First-principles data

Q: What does SevenNet-l3i5 (machine-learned potential) give for La2ScO2 in I4/mmm?
A: The average volume per atom is 27.8 A^3/atom.

Experimentally, unstrained InN (P63mc) has a volume of 15.39 Å³/atom (diffraction).
Task: estimate the PET-OMat-S (machine-learned potential) result for InN (under uniaxial strain of -0.5% in the [0001] direction).
Answer: average volume per atom 16.0 A^3/atom

Task: estimate the vdW-DF-cx result for Li(NH3)Cl in Cmc21.
Answer: average volume per atom 11.9 A^3/atom

Measurements on unstrained GaAs (F-43m) find a volume of 22.59 Å³/atom (diffraction).
Task: estimate the PBEsol result for GaAs (+3% biaxial strain parallel to (001)).
Answer: average volume per atom 23.4 A^3/atom

Task: estimate the r²SCAN result for NaSrHg₂Sn₂ in P-6m2, #187.
Answer: average volume per atom 27.1 A^3/atom

Q: What does rSCAN give for In2GaN3 in P3m1?
A: The average volume per atom is 14.2 A^3/atom.

Q: What does HSE06 give for CaAlSiH in P3m1, #156?
A: The average volume per atom is 17.4 A^3/atom.

Task: estimate the PBE result for double perovskite Ba₂CdWO₆.
Answer: average volume per atom 15.2 A^3/atom

Task: estimate the r2SCAN+rVV10 result for NbO2(ClO2) in Cc.
Answer: average volume per atom 14.2 A^3/atom

Q: What does r²SCAN give for Sr2GdNbO6 in P21/c?
A: The average volume per atom is 14.3 A^3/atom.

Experiment gives Cu3AsS4 (Pmn21) a volume of 18.46 Å³/atom (diffraction).
Q: What does PBE give for Cu3AsS4 in I-42m?
A: The average volume per atom is 18.8 A^3/atom.

Q: What does PET-MAD-S 1.6 (machine-learned potential) give for GaAl3N4 in P3m1?
A: The average volume per atom is 10.7 A^3/atom.

In experiments on Li2BeF4 (R-3), the volume is 10.82 Å³/atom (diffraction).
Task: estimate the r²SCAN result for Li₂BeF₄ in Pnma, #62.
Answer: average volume per atom 12.5 A^3/atom

Task: estimate the AM05 result for SiSn in P6₃mc, #186 (+0.75% biaxial strain parallel to (0001)).
Answer: average volume per atom 27.3 A^3/atom

Task: estimate the r²SCAN result for ZnGaP₂N₅ in Cc, #9.
Answer: average volume per atom 11.3 A^3/atom

Q: What does PBE give for cubic Li₃Bi?
A: The average volume per atom is 19.1 A^3/atom.